Simulation summary

According to r2SCAN, sodalite-type Al6Ca4O12S (I-43m) has a vibrational entropy at 50 K of 30 J/(mol K), a vibrational entropy at 100 K of 106 J/(mol K), a vibrational entropy at 200 K of 269 J/(mol K), a vibrational entropy at 298 K of 412 J/(mol K), a vibrational entropy at 600 K of 738 J/(mol K) and a vibrational entropy at 1000 K of 1010 J/(mol K).
At the r2SCAN level, monoclinic Cu2HfSSeTe (C2/m) shows a vibrational entropy at 50 K of 28.2 J/(mol K), a vibrational entropy at 100 K of 81.6 J/(mol K), a vibrational entropy at 200 K of 163.8 J/(mol K), a vibrational entropy at 298 K of 219.0 J/(mol K), a vibrational entropy at 600 K of 320.4 J/(mol K) and a vibrational entropy at 1000 K of 396.0 J/(mol K).
According to r²SCAN+rVV10, rhombohedral Ba3InLaSe6 (R-3c) has a vibrational entropy at 50 K of 76 J/(mol K), a vibrational entropy at 100 K of 201 J/(mol K), a vibrational entropy at 200 K of 371 J/(mol K), a vibrational entropy at 298 K of 476 J/(mol K), a vibrational entropy at 600 K of 666 J/(mol K) and a vibrational entropy at 1000 K of 804 J/(mol K).
At the r2SCAN level, Sr7CaPd2O12 (R32) shows a vibrational entropy at 50 K of 31 J/(mol K), a vibrational entropy at 100 K of 130 J/(mol K), a vibrational entropy at 200 K of 337 J/(mol K), a vibrational entropy at 298 K of 506 J/(mol K), a vibrational entropy at 600 K of 851 J/(mol K) and a vibrational entropy at 1000 K of 1124 J/(mol K).
At the r2SCAN level, orthorhombic barium difluoride (BaF2) (Pnma) shows a vibrational entropy at 50 K of 10.5 J/(mol K), a vibrational entropy at 100 K of 33.0 J/(mol K), a vibrational entropy at 200 K of 71.7 J/(mol K), a vibrational entropy at 298 K of 98.7 J/(mol K), a vibrational entropy at 600 K of 149.1 J/(mol K) and a vibrational entropy at 1000 K of 186.9 J/(mol K). Experimentally, BaF2 (Fm-3m) has a standard entropy of 23.03 cal/(mol K) (298 K).
At the r2SCAN level, sillimanite (Al2O5Si) (Pnma) shows a vibrational entropy at 50 K of 2.4 J/(mol K), a vibrational entropy at 100 K of 14.4 J/(mol K), a vibrational entropy at 200 K of 53.6 J/(mol K), a vibrational entropy at 298 K of 95.2 J/(mol K), a vibrational entropy at 600 K of 200.0 J/(mol K) and a vibrational entropy at 1000 K of 292.8 J/(mol K). In the lab, Al2O5Si (Pnma) shows a standard entropy of 95.44 J/(mol K) (298.15 K, evaluated compilation).
At the r²SCAN+rVV10 level, monoclinic Ba2Cu2Se5Zr (C2/m) shows a vibrational entropy at 50 K of 60 J/(mol K), a vibrational entropy at 100 K of 164 J/(mol K), a vibrational entropy at 200 K of 312 J/(mol K), a vibrational entropy at 298 K of 406 J/(mol K), a vibrational entropy at 600 K of 577 J/(mol K) and a vibrational entropy at 1000 K of 704 J/(mol K).
At the r2SCAN level, 3R-copper(I) gallium oxide (CuGaO2) shows a vibrational entropy at 50 K of 6.0 J/(mol K), a vibrational entropy at 100 K of 22.0 J/(mol K), a vibrational entropy at 200 K of 54.0 J/(mol K), a vibrational entropy at 298 K of 81.6 J/(mol K), a vibrational entropy at 600 K of 141.6 J/(mol K) and a vibrational entropy at 1000 K of 190.4 J/(mol K). Experimentally, CuGaO2 (R-3m) has a standard entropy of 83.3 J/(mol K) (298 K).
According to r²SCAN+rVV10, rhombohedral CsGeBr3 (R3m) has a vibrational entropy at 50 K of 72.0 J/(mol K), a vibrational entropy at 100 K of 138.5 J/(mol K), a vibrational entropy at 200 K of 218.0 J/(mol K), a vibrational entropy at 298 K of 266.5 J/(mol K), a vibrational entropy at 600 K of 353.0 J/(mol K) and a vibrational entropy at 1000 K of 416.5 J/(mol K).
According to r2SCAN, trigonal C2Na2Pd (P-3m1) has a vibrational entropy at 50 K of 17.5 J/(mol K), a vibrational entropy at 100 K of 48.5 J/(mol K), a vibrational entropy at 200 K of 102.0 J/(mol K), a vibrational entropy at 298 K of 140.5 J/(mol K), a vibrational entropy at 600 K of 217.0 J/(mol K) and a vibrational entropy at 1000 K of 277.0 J/(mol K).
At the r2SCAN level, TiAl3-type Pt3V shows a vibrational entropy at 50 K of 15.6 J/(mol K), a vibrational entropy at 100 K of 52.8 J/(mol K), a vibrational entropy at 200 K of 110.0 J/(mol K), a vibrational entropy at 298 K of 147.2 J/(mol K), a vibrational entropy at 600 K of 215.2 J/(mol K) and a vibrational entropy at 1000 K of 266.0 J/(mol K).
At the r2SCAN level, tetragonal rubidium tetraperoxoniobate (Rb3Nb(O2)4) (I-42m) shows a vibrational entropy at 50 K of 53 J/(mol K), a vibrational entropy at 100 K of 130 J/(mol K), a vibrational entropy at 200 K of 248 J/(mol K), a vibrational entropy at 298 K of 337 J/(mol K), a vibrational entropy at 600 K of 520 J/(mol K) and a vibrational entropy at 1000 K of 666 J/(mol K).